compound	symmetry	functional	remark	quasi-particle gap from single-shot GW [eV]	experiment
1T-ZrSe2	P-3m1	G₀W₀@r2SCAN	-	1.31	band gap = 1.1 eV (1T)
WTe3O12	R-3	G₀W₀@r2SCAN	-	3.71	-
TlErTe2	R-3m	G₀W₀@r2SCAN	4f levels left out	1.45	-
CrSn2O4(PO4)2	P2_1/c	G₀W₀@r2SCAN	-	5.03	-
Tl2Te3	Cc	G₀W₀@r2SCAN	-	0.75	Tl2Te3 (C2/c): band gap = 0.7 eV (single crystal, conductivity and Hall effect)